Calculated properties

r²SCAN run on TiFe₂Pt₈ (C2/m) (remark: metallic, and in good metals electrons carry most of the heat) finished: Pugh ratio (K/G) = 2.90, longitudinal wave speed cL = 4.44 km s⁻¹, speed of sound (transverse waves) = 2.16 km s⁻¹, Debye sound velocity vD = 2.42 km s⁻¹, Debye temperature TD = 294 K, minimum lattice thermal conductivity κ_min = 0.81 W/mK
r²SCAN run on FeMo₃S₄ (P1̄) finished: Pugh ratio (K/G) = 2.04, longitudinal wave speed cL = 5.21 km s⁻¹, speed of sound (transverse waves) = 2.84 km s⁻¹, Debye sound velocity vD = 3.17 km s⁻¹, Debye temperature TD = 367 K, minimum lattice thermal conductivity κ_min = 0.92 W/mK
r²SCAN run on SnSi₂₃ (Pm3̄n) (remark: metallic, and in good metals electrons carry most of the heat) finished: Pugh ratio (K/G) = 1.68, longitudinal wave speed cL = 7.89 km s⁻¹, speed of sound (transverse waves) = 4.54 km s⁻¹, Debye sound velocity vD = 5.04 km s⁻¹, Debye temperature TD = 535 K, minimum lattice thermal conductivity κ_min = 1.2 W/mK
r2SCAN+rVV10 run on ordered Mg₀.₅Zn₀.₅Se (Cm) finished: Pugh ratio (K/G) = 2.67, longitudinal wave speed cL = 4.54 km s⁻¹, speed of sound (transverse waves) = 2.27 km s⁻¹, Debye sound velocity vD = 2.55 km s⁻¹, Debye temperature TD = 262 K, minimum lattice thermal conductivity κ_min = 0.60 W/mK
r²SCAN run on ThCo2As2 (P4/nmm) (remark: metallic, and in good metals electrons carry most of the heat) finished: Pugh ratio (K/G) = 1.96, longitudinal wave speed cL = 5.10 km s⁻¹, speed of sound (transverse waves) = 2.81 km s⁻¹, Debye sound velocity vD = 3.13 km s⁻¹, Debye temperature TD = 368 K, minimum lattice thermal conductivity κ_min = 0.93 W/mK
r²SCAN run on Sm-type holmium (remark: metallic, and in good metals electrons carry most of the heat) finished: Pugh ratio (K/G) = 1.45, longitudinal wave speed cL = 3.07 km s⁻¹, speed of sound (transverse waves) = 1.84 km s⁻¹, Debye sound velocity vD = 2.03 km s⁻¹, Debye temperature TD = 192 K, minimum lattice thermal conductivity κ_min = 0.38 W/mK; vs experiment: Ho (P63/mmc): longitudinal speed of sound 3.089 km/s (293 K), transverse speed of sound 1.86 km/s, Debye temperature 190 K (compiled low-temperature limit)
r2SCAN+rVV10 run on MoTe2 (C2/m) (remark: metallic, and in good metals electrons carry most of the heat) finished: Pugh ratio (K/G) = 2.03, longitudinal wave speed cL = 2.92 km s⁻¹, speed of sound (transverse waves) = 1.60 km s⁻¹, Debye sound velocity vD = 1.78 km s⁻¹, Debye temperature TD = 178 K, minimum lattice thermal conductivity κ_min = 0.39 W/mK
r²SCAN run on Er2Ti2O7 (Fd-3m) finished: Pugh ratio (K/G) = 1.85, longitudinal wave speed cL = 7.13 km s⁻¹, speed of sound (transverse waves) = 4.00 km s⁻¹, Debye sound velocity vD = 4.45 km s⁻¹, Debye temperature TD = 588 K, minimum lattice thermal conductivity κ_min = 1.7 W/mK
r2SCAN+U run on Ca₃Fe₂TiO₈ (P2₁) finished: Pugh ratio (K/G) = 2.19, longitudinal wave speed cL = 7.80 km s⁻¹, speed of sound (transverse waves) = 4.16 km s⁻¹, Debye sound velocity vD = 4.65 km s⁻¹, Debye temperature TD = 604 K, minimum lattice thermal conductivity κ_min = 1.7 W/mK
r²SCAN run on GdIr₂B₂ (Fddd) (remark: metallic, and in good metals electrons carry most of the heat) finished: Pugh ratio (K/G) = 3.99, longitudinal wave speed cL = 4.67 km s⁻¹, speed of sound (transverse waves) = 2.02 km s⁻¹, Debye sound velocity vD = 2.28 km s⁻¹, Debye temperature TD = 278 K, minimum lattice thermal conductivity κ_min = 0.81 W/mK
r²SCAN run on TiPt₃Cu₂ (Cmmm) (remark: metallic, and in good metals electrons carry most of the heat) finished: Pugh ratio (K/G) = 2.50, longitudinal wave speed cL = 4.75 km s⁻¹, speed of sound (transverse waves) = 2.42 km s⁻¹, Debye sound velocity vD = 2.72 km s⁻¹, Debye temperature TD = 336 K, minimum lattice thermal conductivity κ_min = 0.92 W/mK
r2SCAN+U run on BaV₆O₁₁ (Cmcm) finished: Pugh ratio (K/G) = 2.30, longitudinal wave speed cL = 7.54 km s⁻¹, speed of sound (transverse waves) = 3.96 km s⁻¹, Debye sound velocity vD = 4.42 km s⁻¹, Debye temperature TD = 594 K, minimum lattice thermal conductivity κ_min = 1.7 W/mK
r²SCAN run on Zr₃Ti₄ (P6₃/m) (remark: metallic, and in good metals electrons carry most of the heat) finished: Pugh ratio (K/G) = 3.26, longitudinal wave speed cL = 5.16 km s⁻¹, speed of sound (transverse waves) = 2.41 km s⁻¹, Debye sound velocity vD = 2.71 km s⁻¹, Debye temperature TD = 298 K, minimum lattice thermal conductivity κ_min = 0.76 W/mK
r2SCAN+rVV10 run on BaZr₂Bi₂ (I4/mmm) (remark: metallic, and in good metals electrons carry most of the heat) finished: Pugh ratio (K/G) = 2.00, longitudinal wave speed cL = 3.26 km s⁻¹, speed of sound (transverse waves) = 1.79 km s⁻¹, Debye sound velocity vD = 1.99 km s⁻¹, Debye temperature TD = 188 K, minimum lattice thermal conductivity κ_min = 0.38 W/mK
r²SCAN run on PrAg₂Ge₂ (I4/mmm) (remark: metallic, and in good metals electrons carry most of the heat) finished: Pugh ratio (K/G) = 1.87, longitudinal wave speed cL = 4.35 km s⁻¹, speed of sound (transverse waves) = 2.43 km s⁻¹, Debye sound velocity vD = 2.71 km s⁻¹, Debye temperature TD = 294 K, minimum lattice thermal conductivity κ_min = 0.68 W/mK
r²SCAN run on Sr₂CuF₇ (C2/c) finished: Pugh ratio (K/G) = 3.30, longitudinal wave speed cL = 3.52 km s⁻¹, speed of sound (transverse waves) = 1.64 km s⁻¹, Debye sound velocity vD = 1.84 km s⁻¹, Debye temperature TD = 222 K, minimum lattice thermal conductivity κ_min = 0.62 W/mK
r²SCAN run on Au2P3 (C2/m) (remark: metallic, and in good metals electrons carry most of the heat) finished: Pugh ratio (K/G) = 2.66, longitudinal wave speed cL = 4.11 km s⁻¹, speed of sound (transverse waves) = 2.06 km s⁻¹, Debye sound velocity vD = 2.31 km s⁻¹, Debye temperature TD = 257 K, minimum lattice thermal conductivity κ_min = 0.64 W/mK
r2SCAN+rVV10 run on Ni(N2H4)3(NO3)2 (P-3c1) finished: Pugh ratio (K/G) = 4.16, longitudinal wave speed cL = 5.06 km s⁻¹, speed of sound (transverse waves) = 2.16 km s⁻¹, Debye sound velocity vD = 2.44 km s⁻¹, Debye temperature TD = 368 K, minimum lattice thermal conductivity κ_min = 1.3 W/mK
r²SCAN run on Mg2PdCuGa4 (Amm2) (remark: metallic, and in good metals electrons carry most of the heat) finished: Pugh ratio (K/G) = 2.23, longitudinal wave speed cL = 4.79 km s⁻¹, speed of sound (transverse waves) = 2.54 km s⁻¹, Debye sound velocity vD = 2.84 km s⁻¹, Debye temperature TD = 333 K, minimum lattice thermal conductivity κ_min = 0.85 W/mK
r2SCAN+rVV10 run on Y2TeS2 (Immm) finished: Pugh ratio (K/G) = 2.09, longitudinal wave speed cL = 4.56 km s⁻¹, speed of sound (transverse waves) = 2.46 km s⁻¹, Debye sound velocity vD = 2.75 km s⁻¹, Debye temperature TD = 264 K, minimum lattice thermal conductivity κ_min = 0.55 W/mK
r²SCAN run on Pd₆AuIn₈ (R3̄) (remark: metallic, and in good metals electrons carry most of the heat) finished: Pugh ratio (K/G) = 3.03, longitudinal wave speed cL = 3.98 km s⁻¹, speed of sound (transverse waves) = 1.91 km s⁻¹, Debye sound velocity vD = 2.15 km s⁻¹, Debye temperature TD = 236 K, minimum lattice thermal conductivity κ_min = 0.59 W/mK
r²SCAN run on Rb₃Al₂(PO₄)₃ (Cmc2₁) finished: Pugh ratio (K/G) = 1.68, longitudinal wave speed cL = 4.60 km s⁻¹, speed of sound (transverse waves) = 2.65 km s⁻¹, Debye sound velocity vD = 2.95 km s⁻¹, Debye temperature TD = 346 K, minimum lattice thermal conductivity κ_min = 0.86 W/mK
r²SCAN run on YScNi₁₀ (Pmmm) (remark: metallic, and in good metals electrons carry most of the heat) finished: Pugh ratio (K/G) = 2.09, longitudinal wave speed cL = 6.00 km s⁻¹, speed of sound (transverse waves) = 3.25 km s⁻¹, Debye sound velocity vD = 3.62 km s⁻¹, Debye temperature TD = 460 K, minimum lattice thermal conductivity κ_min = 1.3 W/mK
r2SCAN+U run on orthorhombic gallium iron oxide finished: Pugh ratio (K/G) = 2.51, longitudinal wave speed cL = 7.31 km s⁻¹, speed of sound (transverse waves) = 3.73 km s⁻¹, Debye sound velocity vD = 4.18 km s⁻¹, Debye temperature TD = 569 K, minimum lattice thermal conductivity κ_min = 1.7 W/mK